D1a WNi$_4$, (110)-plane biaxial strain: +1.5%
functional: PET-OMAD-S (machine-learned potential)
average volume per atom: 11 Å^3/atom
experiment: unstrained WNi4 (I4/m): volume = 11.67 Å³/atom (diffraction)